- K4TeO4 (P-1): r2SCAN meta-GGA mean atomic volume 20 Å³/atom
- Sc₃RhSi₃ (Pnma, orthorhombic), (Rh_Si + Si_Rh) defect complex, charge: 0: r2SCAN meta-GGA total energy change on exchanging the positions of two nearby atoms 1.61 eV
- MoNi₂Si₂ (R-3m, rhombohedral): r2SCAN meta-GGA mean atomic volume 12 Å³/atom
- Sr7GeN6 (Pbcn), interstitial Ge: r²SCAN with HSE06 band edges spectral width of the emission at T = 300 K (h⁺ capture, initial q = +1) 0.41 eV
- MgHg₃Te₄ (P-43m, cubic): SCAN+rVV10 ΔE_f -0.3 eV/atom
- K₂NpBr₆ (P-31m, trigonal): r²SCAN+rVV10 magnitude of the Br quadrupole coupling constant 80.3 MHz, highest nuclear quadrupole resonance frequency of bromine 40.2 MHz
- C₁₆H₁₅N₃O (P-1, triclinic): r²SCAN+rVV10 ΔE_f -0.1 eV/atom
- Ni₁₄PtAl (Amm2, orthorhombic): r²SCAN + SOC MAE/V 0.21 MJ/m³, anisotropy field 0.83 T, magnetic hardness parameter √(K/(μ₀M_s²)) 0.81, upper limit of the energy product 80 kJ/m³, spin magnetisation 0.63 T
- PtTe2 (P-3m1): vdW-DF3-opt2 interlayer sliding barrier 11.85 meV Å⁻², interlayer sliding barrier (at the harder gap if there are two) 11.85 meV Å⁻²
- Zn₂SnSiP₄ (I-4, tetragonal): r²SCAN + SOC conductivity-to-relaxation-time ratio (undoped, a direction, 900 K) 0.00091 ×10¹⁸ per Ω m s, σ_c/τ (undoped, 900 K) 0.0010 ×10¹⁸ per Ω m s
- MoNi₁₄Pt (Amm2, orthorhombic): r2SCAN meta-GGA avg. Bader charge (Mo) 0.82 e, avg. Bader charge (Ni) 0.00 e, avg. Bader charge (Pt) -0.81 e
- Ba₄Hf₃O₁₀ (I4/mmm, tetragonal), Hf_Ba defect, 4e site (0, 0, 0.3): r²SCAN with HSE06 band edges (remark: further charges may be stable) ε(2+/0) − E_v 4.53 eV
- C₁₈H₁₈O₄S₂ (C2, monoclinic): r²SCAN+rVV10 number of electrons in occupied 3p states per S atom 3.9, occupied S 3p band center relative to the valence band maximum -2.85 eV
- TbNi₂Si₂ (I4/mmm, tetragonal): r2SCAN meta-GGA superconducting gap Δ neglecting 4f magnetic moments 0.067 meV, London penetration length excluding 4f moments 46 nm, SC coherence length (4f electrons treated as nonmagnetic) 1000 nm, renormalized Sommerfeld coefficient γ_0(1 + λ_ep) 11 mJ/(K² mol of formula units), total DOS at the Fermi level (both spins) 0.68 per eV per atom, intraband plasma frequency Ω_p 5.1 eV
- CsLuZnS₃ (Cmcm, orthorhombic): r²SCAN+rVV10 avg. Bader charge (Cs) 0.83 e, avg. Bader charge (Lu) 1.99 e, avg. Bader charge (Zn) 0.86 e, avg. Bader charge (S) -1.23 e
- SrCa₂SnTe₄ (P2/m, monoclinic): r²SCAN+rVV10 occupied Te 5p band center relative to the valence band maximum -1.78 eV
- Sr₃Al₂Ge₂ (Immm, orthorhombic), electron carriers: HSE06 + SOC S (600 K, doping 1e+18 cm⁻³) -3 μV/K, S (600 K, doping 1e+19 cm⁻³) -3 μV/K, S (600 K, doping 1e+20 cm⁻³) -3 μV/K, S (600 K, doping 1e+21 cm⁻³) -1 μV/K
- cubic Heusler MnNi₂Ga: r2SCAN meta-GGA lowest ω_opt(Γ) (< 0 if imaginary) 183.9 cm⁻¹
- Sr2Ni2Zn15 (R-3m): r2SCAN meta-GGA avg. Bader charge (Sr) 1.31 e, avg. Bader charge (Ni) -0.27 e, avg. Bader charge (Zn) -0.14 e
- CaCrIrO₆ (P-31c, trigonal): r2SCAN meta-GGA Cr-site μ_spin magnitude (incl. SOC) 1.57 μB, Ir-site μ_spin magnitude (incl. SOC) 0.81 μB
- FeSi₄As₄ (P1, triclinic): r2SCAN meta-GGA (remark: signs depend on the cell's orientation) e11 coefficient 0.18 C/m2, e12 coefficient 0.04 C/m2, e13 coefficient -0.13 C/m2, e14 coefficient 0.02 C/m2, e15 coefficient 0.04 C/m2, e16 coefficient -0.02 C/m2
- CoPt₄ (I4/mmm, tetragonal): MACE-MPA-0 (machine-learned potential) mean atomic volume 15 Å³/atom
- Na₂PaPuTe₄ (P2/m, monoclinic): r²SCAN+rVV10 Pa-site μ_spin magnitude (incl. SOC) 1.25 μB, Pu-site μ_spin magnitude (incl. SOC) 5.02 μB, total spin mag. moment incl. SO coupling 6.77 μB per formula unit
- NaGdTiO₄ (P4/nmm, tetragonal): HSE06 hybrid DFT computed E_g (direct) 4.24 eV
- La₃BSe₆ (Cmc2₁, orthorhombic): r²SCAN+rVV10 hole mass parallel to the c-axis 0.46 m0, effective hole mass parallel to b 3.6 m0, hole effective mass along the a axis 3.8 m0
- DyCu2Ge2 (I4/mmm): r2SCAN meta-GGA average atomic basin volume of dysprosium from Bader analysis 16.8 Å^3, average atomic basin volume of copper from Bader analysis 13.9 Å^3, average atomic basin volume of germanium from Bader analysis 19.1 Å^3
- xenotime thulium phosphate: HSEsol compression modulus 169 GPa [measured: bulk modulus = 144 GPa (zircon, 300 K, high-pressure XRD)]
- Mg₃Rh₂ZnIn₃ (P-62m, hexagonal): r2SCAN meta-GGA electronic DOS at the Fermi energy 0.45 per eV per atom
- In4Ga2Se5S (P3m1), at 6 GPa: rev-vdW-DF2 computed band gap 0.5 eV
- pyrochlore lutetium pyrogermanate, 300 K: r2SCAN meta-GGA Λ_median of heat-carrying phonons 34 nm, median heat-carrier speed 3.5 km s⁻¹, median phonon lifetime (heat-carrying modes) 9.6 ps
- Ca₃AlN₃ (Cmce, orthorhombic): r2SCAN meta-GGA hull distance 54 meV/atom, cohesive energy per atom 4.61 eV/atom, crystal density 3.16 g/cm^3 [measured: Ca3AlN3 (monoclinic, P21/c): density = 2.993 g/cm³ (single crystal, calculated from X-ray cell)]
- Ca₂AgAl₃ (P6₃/mmc, hexagonal): r2SCAN meta-GGA worst-axis ρ_0λ 28.4 ×10⁻¹⁶ Ω m²